iridium (Ir), +3% biaxial strain in the (110) plane; MS2; mean atomic volume: 14.6 Å3/atom; vs experiment: unstrained Ir (Fm-3m): volume 14.15 Å³/atom (diffraction)
AgBr₅CaK₂ (Cmc2₁, No. 36); r2SCAN+rVV10; mean atomic volume: 30.5 Å3/atom
Rh6PdPt (C2/m); r2SCAN meta-GGA; mean atomic volume: 14.1 Å3/atom
BiGeTe₃ (P-31m, No. 162); r2SCAN+D3(BJ); mean atomic volume: 34.1 Å3/atom
Sn₂Ti₃V₃ (Pmm2, No. 25); r2SCAN meta-GGA; mean atomic volume: 16.9 Å3/atom
CrHfPt₆ (P4/mmm, No. 123); DFT-LDA; mean atomic volume: 14.9 Å3/atom
Cd₂S₂Se₃TeZn₄ (Cm, No. 8), -1% uniaxial strain along [001]; r2SCAN meta-GGA; mean atomic volume: 24.4 Å3/atom
AsBaO₆Rh (P312, No. 149); r2SCAN+rVV10; mean atomic volume: 14.1 Å3/atom
La3PtBi2Sb (R3m); r2SCAN+D4; mean atomic volume: 31.9 Å3/atom
GePt₃Se₅ (Pm, No. 6); r2SCAN+rVV10; mean atomic volume: 20.0 Å3/atom
Mg₀.₅Zn₀.₅GeO₃ (R-3, No. 148), disordered solid solution; r2SCAN meta-GGA; mean atomic volume: 9.8 Å3/atom
K₂NpScTe₄ (P2/m, No. 10); r2SCAN+rVV10; mean atomic volume: 34.4 Å3/atom
Sr2GeO4 (I4/mmm); r2SCAN meta-GGA; mean atomic volume: 13.0 Å3/atom
HgMg₂S₂Te (P3m1, No. 156), +1% uniaxial strain along [0001]; HSE06 hybrid DFT; mean atomic volume: 27.0 Å3/atom
B2 TiNi (Pm-3m); r2SCAN-L; mean atomic volume: 13.5 Å3/atom; vs experiment: TiNi (P21/m): volume 13.70 Å³/atom (diffraction)
AgCd₂SbSe₄ (Cm, No. 8); r2SCAN meta-GGA; mean atomic volume: 28.5 Å3/atom